PBEsol run on MoSi [P4/nmm] finished: lowest optical phonon frequency at Γ (imaginary shown as negative) = 223.0 1/cm, linear CTE α_avg (300 K) = 6.098 ppm/K, CTE perpendicular to c at 300 K = 6.056 ppm/K, linear thermal expansion coefficient parallel to the c axis at 300 K = 6.184 ppm/K, average Grüneisen parameter at 300 K = 1.626, constant-pressure heat capacity (Cp) at 300 K = 44.22 J/(mol K)
PBEsol run on cadmium oxide (CdO) [Pm3̄n] finished: lowest optical phonon frequency at Γ (imaginary shown as negative) = 49.69 1/cm, linear CTE α_avg (300 K) = -0.072 ppm/K, average Grüneisen parameter at 300 K = -0.010, constant-pressure heat capacity (Cp) at 300 K = 42.76 J/(mol K), third-law entropy at 298.15 K = 59.82 J/(mol K) [observed: CdO (Fm-3m): linear thermal expansion coefficient = 14 10⁻⁶/K (300 K, handbook value); CdO (monteponite, Fm-3m): standard entropy = 54.8 J/(mol K) (298.15 K); CdO (rock-salt, Fm-3m): heat capacity = 43.46 J/(mol K) (298 K)]
PET-OMAD-S (machine-learned potential) run on AuCu [Pmmn] finished: lowest optical phonon frequency at Γ (imaginary shown as negative) = 73.54 1/cm, linear CTE α_avg (300 K) = 15.41 ppm/K, average Grüneisen parameter at 300 K = 2.527, constant-pressure heat capacity (Cp) at 300 K = 49.90 J/(mol K), third-law entropy at 298.15 K = 80.96 J/(mol K) [observed: AuCu (phase not stated): heat capacity = 11.9 cal/(mol K) (298.15 K); Cu0.5Au0.5 (P4/mmm): standard entropy = 40.97 J/(mol K) (298.15 K, isothermal calorimetry); AuCu (ordered, face-centred tetragonal, P4/mmm): linear thermal expansion coefficient = 13.3 10⁻⁶/K (293 K)]
PET-OMAD-S (machine-learned potential) run on gray arsenic (As) finished: lowest optical phonon frequency at Γ (imaginary shown as negative) = 144.4 1/cm, linear CTE α_avg (300 K) = 20.82 ppm/K, CTE perpendicular to c at 300 K = 0.020 ppm/K, linear thermal expansion coefficient parallel to the c axis at 300 K = 62.44 ppm/K, average Grüneisen parameter at 300 K = 1.599, constant-pressure heat capacity (Cp) at 300 K = 24.55 J/(mol K) [observed: linear thermal expansion coefficient = 15.5 10⁻⁶/K (300 K), linear thermal expansion coefficient = 1.2 10⁻⁶/K (trigonal, in the basal plane, 283 K), linear thermal expansion coefficient = 41 10⁻⁶/K (rhombohedral, along c, 293 K), Grüneisen parameter = 1.44 (298 K), heat capacity = 24.64 J/(mol K) (α (grey), 298.15 K)]
r2SCAN run on aluminum arsenide (AlAs) [P4₂/mnm] finished: lowest optical phonon frequency at Γ (imaginary shown as negative) = 22.83 1/cm, linear CTE α_avg (300 K) = 3.950 ppm/K, constant-pressure heat capacity (Cp) at 300 K = 44.14 J/(mol K), third-law entropy at 298.15 K = 54.46 J/(mol K) [observed: AlAs (F-43m): linear thermal expansion coefficient = 5.2 10⁻⁶/K (300 K), heat capacity = 43.2 J/(mol K) (300 K, handbook value), standard entropy = 60.25 J/(mol K) (298.15 K)]
PBEsol run on W₂IrPt [P4/mmm] finished: lowest optical phonon frequency at Γ (imaginary shown as negative) = 95.44 1/cm, linear CTE α_avg (300 K) = 6.167 ppm/K, CTE perpendicular to c at 300 K = 6.422 ppm/K, linear thermal expansion coefficient parallel to the c axis at 300 K = 5.657 ppm/K, average Grüneisen parameter at 300 K = 2.385, constant-pressure heat capacity (Cp) at 300 K = 98.48 J/(mol K)
PET-OMAD-S (machine-learned potential) run on Ca3PCl3 [Pm-3m] finished: lowest optical phonon frequency at Γ (imaginary shown as negative) = 67.46 1/cm, linear CTE α_avg (300 K) = 11.08 ppm/K, average Grüneisen parameter at 300 K = 0.950, constant-pressure heat capacity (Cp) at 300 K = 165.76 J/(mol K), third-law entropy at 298.15 K = 237.02 J/(mol K)
r2SCAN run on GaAlS₃ [R32] finished: lowest optical phonon frequency at Γ (imaginary shown as negative) = 97.91 1/cm, linear CTE α_avg (300 K) = 9.819 ppm/K, average Grüneisen parameter at 300 K = 1.458, constant-pressure heat capacity (Cp) at 300 K = 111.20 J/(mol K), third-law entropy at 298.15 K = 122.70 J/(mol K)
r2SCAN run on Mg2SrS3 [P-3m1] finished: lowest optical phonon frequency at Γ (imaginary shown as negative) = 105.9 1/cm, linear CTE α_avg (300 K) = 15.63 ppm/K, CTE perpendicular to c at 300 K = 16.26 ppm/K, linear thermal expansion coefficient parallel to the c axis at 300 K = 14.37 ppm/K, average Grüneisen parameter at 300 K = 1.735, constant-pressure heat capacity (Cp) at 300 K = 141.30 J/(mol K)
PBEsol run on NiCu₂In [P4/mmm] finished: lowest optical phonon frequency at Γ (imaginary shown as negative) = 123.6 1/cm, linear CTE α_avg (300 K) = 15.65 ppm/K, average Grüneisen parameter at 300 K = 2.282, constant-pressure heat capacity (Cp) at 300 K = 99.64 J/(mol K), third-law entropy at 298.15 K = 142.68 J/(mol K)
r2SCAN run on Ni₂AuSn [Fm3̄m] finished: lowest optical phonon frequency at Γ (imaginary shown as negative) = 133.2 1/cm, linear CTE α_avg (300 K) = 17.41 ppm/K, average Grüneisen parameter at 300 K = 3.118, constant-pressure heat capacity (Cp) at 300 K = 102.32 J/(mol K), third-law entropy at 298.15 K = 164.96 J/(mol K)
PBEsol run on Al₅P₃Sb₂ [I4̄m2] finished: lowest optical phonon frequency at Γ (imaginary shown as negative) = 54.20 1/cm, linear CTE α_avg (300 K) = 2.673 ppm/K, average Grüneisen parameter at 300 K = 0.373, constant-pressure heat capacity (Cp) at 300 K = 216.8 J/(mol K), third-law entropy at 298.15 K = 270.6 J/(mol K)
PBEsol run on Al₂AsSb [R3m] finished: lowest optical phonon frequency at Γ (imaginary shown as negative) = 56.45 1/cm, linear CTE α_avg (300 K) = 4.442 ppm/K, average Grüneisen parameter at 300 K = 0.564, constant-pressure heat capacity (Cp) at 300 K = 90.24 J/(mol K), third-law entropy at 298.15 K = 121.76 J/(mol K)
PBEsol run on MgPbP₂ [I4̄2d] finished: lowest optical phonon frequency at Γ (imaginary shown as negative) = 55.63 1/cm, linear CTE α_avg (300 K) = 3.120 ppm/K, average Grüneisen parameter at 300 K = 0.349, constant-pressure heat capacity (Cp) at 300 K = 90.28 J/(mol K), third-law entropy at 298.15 K = 129.16 J/(mol K)
r2SCAN run on Lu3Al [Pm-3m] finished: lowest optical phonon frequency at Γ (imaginary shown as negative) = 80.24 1/cm, linear CTE α_avg (300 K) = 12.70 ppm/K, average Grüneisen parameter at 300 K = 1.337, constant-pressure heat capacity (Cp) at 300 K = 100.76 J/(mol K), third-law entropy at 298.15 K = 176.72 J/(mol K)
r2SCAN run on tetragonal zirconium oxysulfide (ZrOS) [P4/nmm] finished: lowest optical phonon frequency at Γ (imaginary shown as negative) = 167.3 1/cm, linear CTE α_avg (300 K) = 7.984 ppm/K, CTE perpendicular to c at 300 K = 8.276 ppm/K, linear thermal expansion coefficient parallel to the c axis at 300 K = 7.401 ppm/K, average Grüneisen parameter at 300 K = 1.758, constant-pressure heat capacity (Cp) at 300 K = 61.71 J/(mol K)
PBEsol run on Ga₃AlP₂Sb₂ [Cmm2] finished: lowest optical phonon frequency at Γ (imaginary shown as negative) = 63.39 1/cm, linear CTE α_avg (300 K) = 4.932 ppm/K, average Grüneisen parameter at 300 K = 0.619, constant-pressure heat capacity (Cp) at 300 K = 182.24 J/(mol K), third-law entropy at 298.15 K = 253.68 J/(mol K)
r2SCAN run on InGaAl₂P₄ [Amm2] finished: lowest optical phonon frequency at Γ (imaginary shown as negative) = 68.76 1/cm, linear CTE α_avg (300 K) = 4.248 ppm/K, average Grüneisen parameter at 300 K = 0.651, constant-pressure heat capacity (Cp) at 300 K = 171.12 J/(mol K), third-law entropy at 298.15 K = 193.44 J/(mol K)
r2SCAN run on W₂RuPt [P4/mmm] finished: lowest optical phonon frequency at Γ (imaginary shown as negative) = 112.3 1/cm, linear CTE α_avg (300 K) = 6.467 ppm/K, CTE perpendicular to c at 300 K = 5.962 ppm/K, linear thermal expansion coefficient parallel to the c axis at 300 K = 7.475 ppm/K, average Grüneisen parameter at 300 K = 2.382, constant-pressure heat capacity (Cp) at 300 K = 98.08 J/(mol K)
r2SCAN run on aluminum nitride (AlN) [R3m] finished: lowest optical phonon frequency at Γ (imaginary shown as negative) = 145.0 1/cm, linear CTE α_avg (300 K) = 2.942 ppm/K, CTE perpendicular to c at 300 K = 3.077 ppm/K, linear thermal expansion coefficient parallel to the c axis at 300 K = 2.672 ppm/K, average Grüneisen parameter at 300 K = 0.794, constant-pressure heat capacity (Cp) at 300 K = 29.68 J/(mol K) [observed: AlN (P63mc): linear thermal expansion coefficient = 4.8 10⁻⁶/K (ceramic), linear thermal expansion coefficient = 4.2 10⁻⁶/K (along c, 293 to 1073 K); AlN (hexagonal, P63mc): linear thermal expansion coefficient = 5.27 10⁻⁶/K (in the basal plane, 293 to 1073 K); AlN (wurtzite, P63mc): heat capacity = 30 J/(mol K) (300 K)]
PET-OMAD-S (machine-learned potential) run on Zr3Te [Pm-3n] finished: lowest optical phonon frequency at Γ (imaginary shown as negative) = 90.82 1/cm, linear CTE α_avg (300 K) = 12.91 ppm/K, average Grüneisen parameter at 300 K = 2.054, constant-pressure heat capacity (Cp) at 300 K = 98.84 J/(mol K), third-law entropy at 298.15 K = 154.80 J/(mol K)
PET-OMAD-S (machine-learned potential) run on In4PAs2Sb [I-4] finished: lowest optical phonon frequency at Γ (imaginary shown as negative) = 49.16 1/cm, linear CTE α_avg (300 K) = 3.141 ppm/K, average Grüneisen parameter at 300 K = 0.366, constant-pressure heat capacity (Cp) at 300 K = 189.36 J/(mol K), third-law entropy at 298.15 K = 310.72 J/(mol K)
PBEsol run on InGa2AlAs4 [I-4] finished: lowest optical phonon frequency at Γ (imaginary shown as negative) = 66.84 1/cm, linear CTE α_avg (300 K) = 4.989 ppm/K, average Grüneisen parameter at 300 K = 0.620, constant-pressure heat capacity (Cp) at 300 K = 185.44 J/(mol K), third-law entropy at 298.15 K = 265.52 J/(mol K)
PBEsol run on VAl [Cmmm] finished: lowest optical phonon frequency at Γ (imaginary shown as negative) = 217.4 1/cm, linear CTE α_avg (300 K) = 8.953 ppm/K, average Grüneisen parameter at 300 K = 1.548, constant-pressure heat capacity (Cp) at 300 K = 45.00 J/(mol K), third-law entropy at 298.15 K = 45.54 J/(mol K)